Computed values

NaLa20Ag3S32 (I-4)
functional: r2SCANh
calculated Eg: 2.53 eV

zinc-blende ZnS (F-43m)
functional: hybrid DFT (HSE06)
calculated Eg: 3.38 eV
lab value: band gap 3.68 eV (zincblende, 300 K)

CaRhP (P21/c)
functional: DFT (r2SCAN)
calculated Eg: 0.00 eV

Sb2N2S3F12 (C2)
functional: r2SCAN+rVV10
calculated Eg: 2.78 eV

ScTa2Ga4, (101) film, about 13 Å thick (on the ordered crystal's own axes), with In for the outermost Ga
functional: DFT (PBEsol)
calculated Eg: 0.00 eV

Nb2Rh2In (P4/mbm)
functional: DFT (r2SCAN)
calculated Eg: 0.00 eV

Rh5Ga2Al (Pbam)
functional: DFT (r2SCAN)
calculated Eg: 0.00 eV

Sc4RuPd2Zn (R-3m)
functional: HSEsol
calculated Eg: 0.00 eV

Eu2TeI2 (R-3m)
functional: hybrid DFT (HSE06)
calculated Eg: 1.97 eV

Lu2Si2O7 (C2/m), at 4 GPa
functional: r2SCAN-L
calculated Eg: 4.98 eV
lab value: Lu2Si2O7 (C2/m) at ambient pressure: optical gap 7.15 eV (10 K, exciton peak in synchrotron VUV luminescence excitation)

HgSbP (P3m1)
functional: sX-LDA
calculated Eg: 0.00 eV

AgBiGe2O6 (C2/c)
functional: hybrid DFT (HSE06)
calculated Eg: 3.79 eV

Ca2Mn2P3H (Cmcm)
functional: DFT (r2SCAN)
calculated Eg: 0.36 eV

Y2ZrN2 (R-3m)
functional: HSE06+D3(BJ)
calculated Eg: 0.00 eV

Hf2N2Se (Immm), in the unit cell of Hf2N2S
functional: hybrid DFT (HSE06)
calculated Eg: 2.91 eV

CaMnGe2O6 (C2/c)
functional: r2SCAN+U
calculated Eg: 1.96 eV
lab value: band gap 3.44 eV (powder, diffuse reflectance)